DFT results

| compound | symmetry | system | functional | remark | result | lab value |
|---|---|---|---|---|---|---|
| TmAu3Al7 | R-3c | - | r2SCAN | - | elongation at peak tensile stress 12 %; ideal strength under tension parallel to c 17.9 GPa | - |
| CaNiGeSi2 | I4mm | - | PBEsol | - | bulk modulus K 100 GPa | - |
| intermetallic Zn₅Ga₃ | Cmmm | - | r2SCAN | - | nearest-neighbour Zn–Ga distance 2.75 Å; shortest Zn–Zn bond length 2.78 Å | - |
| BaTiSi3O9 | P-6c2 | - | r2SCAN | - | mh* (ab plane) 7.2 m_0; effective mass of holes in the c direction 1.2 m_0 | - |
| Ag₄OF₃ | C2/m | - | r2SCAN | - | heat of formation -0.8 eV atom⁻¹ | - |
| K2BiOF5 | I4mm | - | PBEsol | - | lowest zone-center optical phonon frequency (negative if imaginary) -42.27 cm⁻¹; average high-frequency dielectric constant 2.232; long-wavelength index of refraction (isotropic average) 1.494 | - |
| PrGdCu₂O₂Se₂ | P4mm | - | r²SCAN shifted to the HSE06 gap | 4f levels left out | computed E_onset − Eg 0.05 eV; absorption threshold for vertical transitions at α = 10 μm⁻¹ 3.11 eV; direct optical absorption coefficient α at λ = 589 nm 0.00 per μm; ideal solar conversion efficiency of a 0.5 micron thick PV cell without phonon-assisted absorption 11.6 % | - |
| YHSe | P6̄m2 | - | r2SCAN | - | αe 0.527; electron polaron binding energy Ep 27 meV; m*_pol (electron) 0.30 m_0; Frohlich coupling strength for holes 0.524; hole-polaron binding energy Eb 26 meV; polaronic hole mass 0.27 m_0 | - |
| LiCuP₂N₄ | I4̄ | gap: HSE06, wavelength: 589, thickness: 500 | r²SCAN with independent particles and HSE06's gap, at long wavelengths | - | long-wavelength refractive index (IPA) 2.14; zero-frequency birefringence at the independent-particle level 0.003 | - |
| Rb3Y2UTe6 | C2/m | - | r²SCAN+rVV10 | - | size of the spin moment per uranium atom with spin-orbit interaction included 2.69 μ_B; total spin magnetic moment with spin-orbit coupling 2.89 μB per formula unit | - |
| ThB2C | R-3m | - | r2SCAN | - | Fermi-level density of states g(EF) in the presence of SOC 0.17 per eV per atom | - |
| Mn2FePtPd2 | P4mm | +3% uniaxial strain along [110], other dimensions held | PBEsol | not the ground state | net spin moment 2.0 μ_B/atom | - |
| intermetallic MgAu₅Zn₆ | Immm | - | r2SCAN | - | Fermi-level density of states g(EF) in the presence of SOC 0.22 per eV per atom | - |
| intermetallic Hf₂MnVPt₄ | Cmmm | - | PET-OMat-S (machine-learned potential) | - | heat of formation -0.7 eV atom⁻¹ | - |
| 3R-MoTe₂ | - | - | r²SCAN+rVV10 | - | Mo RMS displacement per axis at 0 K 0.034 Å; Te RMS displacement per axis at 0 K 0.035 Å | - |
| intermetallic Ca₂Pt₃CuAl₄ | C222 | - | r2SCAN | - | a-axis length 6.070 Å; unit cell dimension b 6.078 Å; cell parameter along the c axis 10.05 Å | - |
| trigonal Se | P3121 | +1.5% biaxial strain in the (0001) plane | rev-vdW-DF2 | - | lowest zone-center optical phonon frequency (negative if imaginary) 118.7 cm⁻¹; isotropic average of the lattice thermal conductivity tensor at 300 K 2.328 W/mK; phonon thermal conductivity perpendicular to the c-axis at 300 K 1.295 W/mK; c-axis phonon thermal conductivity κph at T = 300 K 4.392 W/mK; directionally averaged lattice thermal conductivity at 300 K without isotope scattering 2.370 W/mK | unstrained Se (P3221): thermal conductivity 1.3 W/(m K) (in the basal plane, 300 K, recommended value from a compilation of measurements), thermal conductivity 4.52 W/(m K) (along c, 300 K, recommended value from a compilation of measurements); unstrained Se (hexagonal, P3121): thermal conductivity 2.04 W/(m K) (298 K) |
| RuTe₂ (ruthenium telluride) | Pa3̄ | - | r²SCAN shifted to the HSE06 gap | - | direct optical absorption coefficient α at λ = 589 nm 5.8 per μm; ideal solar conversion efficiency of a 0.5 micron thick PV cell without phonon-assisted absorption 16.1 % | - |
| Ca₈N₄Se | F4̄3m | - | r2SCAN | - | V/N 23 Å³/atom | - |
| Pd3PtGe4 | Pm | - | r2SCAN | - | lowest zone-center optical phonon frequency (negative if imaginary) 76.08 cm⁻¹ | - |
| MgBeSi₂As₄ | I4̄ | - | MACE-MPA-0 (machine-learned potential) | - | isotropic shear modulus μ (Hill approximation) 32.19 GPa; VRH Young's modulus 83.86 GPa; c11 103.0 GPa; c12 55.84 GPa; c13 57.15 GPa; c33 92.00 GPa | - |
| intermetallic Sc₃AgGa₅ | P6̄2m | - | HSE06 | - | computed band gap 0.0 eV | - |
| Ba₂WO₅ (barium tungsten oxide) | Pnma | (100) facet, BaO₂ (out of BaWO₂) termination above O, W (out of BaWO₂) and BaO | r2SCAN | - | directionally averaged tensile surface stress 0.4 N/m | - |
| BaCmF₅ | C2/c | - | r2SCAN | - | absolute local spin moment on curium including SOC 6.27 μ_B | - |
| CaAu5Ga2 | Immm | - | r2SCAN | - | Drude plasma frequency 5.62 eV; square root of the mean-square Fermi velocity 8.36 ×10⁵ m/s; ρλ 13.5 ×10⁻¹⁶ Ω m²; minimum unscreened plasma frequency 5.38 eV; maximum plasma energy ħω_p 5.97 eV; figure of merit ρλ along the optimal transport axis 11.5 ×10⁻¹⁶ Ω m² | - |
| Ba2AuSb | P4/mmm | - | HSE06 | - | DOS within ~0.2 eV of EF 0.246 states/eV per atom; avg. Fermi velocity vF 6.149 10⁵ m/s | - |
| Gd₄Si₂O₇S₃ | I4₁/amd | - | r2SCAN | - | effective density of states at the valence band edge at 300 K 2.5e+20 cm⁻³; valence-band separation Ev1 − Ev2 within the VBM spin channel 0.00 eV; absolute energy difference between the majority- and minority-spin VBMs 0.01 eV | - |
| tetragonal BaTiO₃ | - | Ta at the Ba position (TaBa) | DD-RSH-CAM | By its imaginary polar vibration the perfect crystal would distort at 0 K, and these numbers are for the undistorted form | zero-phonon line energy E_ZPL for capture of a hole by the defect with charge +2 3.29 eV; ⟨ħω⟩ (h⁺ capture, initial q = +2) 87 meV; spectral width of the emission at T = 300 K (h⁺ capture, initial q = +2) 0.78 eV | - |
| anticotunnite Li₂O | - | C at the O position (CO) | r²SCAN with HSE06 band edges | further charges may be stable | PL band width W(300 K) for electron capture by the 0 state 0.73 eV | - |
| Mg₂ZnTe₃ (magnesium zinc telluride) | Cc | - | G0W0 from r²SCAN, before the exciton | - | computed G0W0 band gap without excitonic effects 3.53 eV | - |
| BaTbMn2O5 | P4/nmm | - | r²SCAN+U | - | ⟨V_Bader⟩(Ba) 22.3 Å3; ⟨V_Bader⟩(Tb) 13.4 Å3; ⟨V_Bader⟩(Mn) 9.4 Å3; ⟨V_Bader⟩(O) 12.7 Å3 | - |
| ScNb2Co9 | R-3m | - | r2SCAN | - | heat of formation -0.1 eV atom⁻¹ | - |